Calculated properties

compound & space group & case & functional & result & measured \\
\hline
Ba2PdPt3 & R-3m & - & r2SCAN & average Bader volume of Ba 21.9 Å3; average Bader volume of Pd 19.0 Å3; average Bader volume of Pt 21.6 Å3 & - \\
Ta2Mo & P4/mmm, tetragonal & - & r2SCAN & wavelength of the reflectance dip 520 nm; reflectance at the dip 49 % & - \\
SrPtSn & Pnma, orthorhombic & - & r2SCAN & real part of the dielectric function at 633 nm -2.8; optical dielectric constant (imaginary part, 633 nm) 11 & - \\
tetradymite-type Sb2SeTe2 & - & under +6.75% shear between [1-100] and [0001] & GW (G0W0@HSE06) & calculated energy band gap 0.4 eV & unstrained Sb2SeTe2 (R-3m): band gap = 0.34 eV (296 K, optical transmission) \\
CuZnCr4S8 & F-43m, cubic & for T = 600 K & r2SCAN & frequency ω at which the normalized cumulative κL of 100 nm grains reaches 50% 72 cm-1; frequency ω at which the normalized cumulative κL of 100 nm grains reaches 90% 165 cm-1 & - \\
CaY2Au4Zn & R-3m, rhombohedral & - & r2SCAN & principal EFG component Vzz at the Ca site -0.98 ×10²¹ V/m²; quadrupole asymmetry parameter for calcium 0.00; unsigned quadrupole coupling constant (QCC) of Ca 0.970 MHz; highest-frequency Ca NQR line 0.208 MHz; principal EFG component Vzz at the Y site 3.81 ×10²¹ V/m²; quadrupole asymmetry parameter for yttrium 0.00 & - \\
pyrite PtN2 & - & - & r2SCAN & rms vibrational amplitude of platinum along a single axis at T = 0 K 0.022 angstrom; rms vibrational amplitude of nitrogen along a single axis at T = 0 K 0.043 angstrom & - \\
CaGaAl & C2/m & - & r2SCAN & unsigned quadrupole coupling constant (QCC) of Ga 10.5 MHz; highest-frequency Ga NQR line 5.54 MHz; principal EFG component Vzz at the Al site -0.94 ×10²¹ V/m²; quadrupole asymmetry parameter for aluminum 0.95; unsigned quadrupole coupling constant (QCC) of Al 3.33 MHz; highest-frequency Al NQR line 0.888 MHz & - \\
Nb2Si & I4/mcm, tetragonal & - & r2SCAN & elongation of the equilibrium crystal habit 1; flatness of the minimum-surface-energy crystal shape 1.116; mean specific surface energy of the Wulff polyhedron 2.55 J/m2; 5 nm particle formation energy -0.311 eV per atom; Wulff shape sphericity Ψ 0.97 & - \\
LiBiPd2O4 & P4/nmm, tetragonal & for T = 600 K & r2SCAN & lattice thermal conductivity along the a axis 7.2 W/m-K; lattice thermal conductivity κl in the b direction 7.2 W/m-K; lattice thermal conductivity along [001] 3.2 W/m-K & - \\
LaAg4In8 & I4/mmm, tetragonal & - & r2SCAN & elastic shear modulus 18.3 GPa; Young's modulus (Y) 50.0 GPa; Poisson's ratio ν 0.37; ρ 8.36 g/cm3; bulk modulus B 64.0 GPa; universal anisotropy 0.17 & - \\
FeCo3 (110) surface & Pm-3m, cubic & - & r2SCAN & surface energy 2.7 J/m2 & - \\
Mg4TaN4 & P21/c, monoclinic & - & r2SCAN & enthalpy of formation -1.1 eV per atom & - \\
Sr2RhIrO6 & C2/m, monoclinic & - & r2SCAN & net magnetization 0.0 Bohr magnetons per atom & - \\
PdSeO4 & C2/c & interstitial O, in equilibrium with the phases into which the crystal would decompose & r²SCAN with HSE06 band edges & energy of formation for net charge -1 with the electron chemical potential at the VBM 3.35 eV; energy of formation for net charge -2 with the electron chemical potential at the VBM 6.49 eV & - \\
YMgIr & P-62m, hexagonal & - & r2SCAN & resistivity–mean free path product along the worst axis 24.6 ×10⁻¹⁶ Ω m² & - \\
α-Sc & - & - & r2SCAN & vibrational Helmholtz free energy at 50 K 31 meV/atom; vibrational Helmholtz free energy at 100 K 28 meV/atom; vibrational Helmholtz free energy at 200 K 11 meV/atom; vibrational Helmholtz free energy at 298 K -17 meV/atom; vibrational Helmholtz free energy at 600 K -147 meV/atom; vibrational Helmholtz free energy at 1000 K -378 meV/atom & - \\
C13H11ClN2O2 & P-1, triclinic & - & r²SCAN+rVV10 & avg. Bader charge (C) 0.29 e; avg. Bader charge (H) 0.16 e; avg. Bader charge (O) -1.26 e; avg. Bader charge (N) -1.34 e; avg. Bader charge (Cl) -0.26 e & - \\
Li2BaGeSe4 & I-42m, tetragonal & temperature: 300, bands: hse06, carriers: holes, doping: 19 & AMSET (r²SCAN's bands fitted to HSE06's, with spin-orbit coupling) & AMSET-calculated hole mobility μh at 300 K 18 cm2/V·s; AMSET hole mobility along the second-best axis at 300 K 22 cm2/V·s; relative contribution of polar optical phonons to hole scattering in the pure crystal at 300 K 98 %; Fröhlich scattering rate for holes in the pristine material at 300 K 122.3 per ps; hole mobility at p = 10¹⁹ cm⁻³ and 300 K (AMSET) 29 cm2/V·s; AMSET electrical conductivity at 300 K for a hole concentration of 10¹⁹ cm⁻³ 46 S/cm & - \\
MgIn2Se4 & R-3m & at 300 K & r²SCAN+rVV10 & lattice thermal conductivity along the a axis 8.9 W/m-K; lattice thermal conductivity κl in the b direction 8.9 W/m-K; lattice thermal conductivity along [001] 1.4 W/m-K & - \\
SrGa2 & P6/mmm, hexagonal & - & r2SCAN & plasma energy ħω_p along a 4.4 eV; plasma energy along the c axis 2.7 eV & - \\
Cs2Te2 & Pbam & F on Te's site & DD-RSH-CAM & (+/0) defect level above the top of the valence band 0.78 eV; (+/0) defect level below the bottom of the conduction band 1.64 eV; (0/-) defect level above the top of the valence band 0.88 eV; (0/-) defect level below the bottom of the conduction band 1.54 eV & - \\
InGa3N4 & P63mc & - & PBEsol, with HSE06's band energies & electron weighted mobility μw (mobility × DOS mass^(3/2)) 130 cm2/V·s; mobility of electrons along the unique axis c of a uniaxial crystal 1700 cm2/V·s & - \\
Li3PO4 & I-42m, tetragonal & - & G0W0@r²SCAN & calculated G0W0 band gap 9.83 eV & Li3PO4 (Pnma): optical gap = 8.16 eV (single crystal, 293 K, optical absorption edge at K = 100 cm-1) \\